## MnNbVO6 (Cm)
r2SCAN+U results
DOS effective mass md* of the conduction band: 11 m_e
NC (300 K): 9.5e+20 cm^-3
energy of the next same-spin conduction band above the lowest conduction band: 0.15 eV
effective mass of holes: 3.7 m_e
valence band DOS mass: 4.5 m_e
hole effective density of states (Nv) at 300 K: 2.4e+20 cm^-3

## trirutile CuTa2O6
DFT (r2SCAN) results
E_form: -2.53 eV per atom

## Fe2MnAl (P4/mmm)
DFT (r2SCAN) results
saturation magnetization: 0.86 T
degree of spin polarisation at the Fermi energy: -18 %
experiment: Fe2MnAl (Fm-3m): saturation moment per atom 0.295 μB (spontaneous magnetisation)

## AlAsO4 (P3121)
DFT (r2SCAN) results
powder d_eff: 0.56 pm/V
d_max for E(2ω) ∥ E(ω): 0.82 pm/V
Miller coefficient: 0.148 pm/V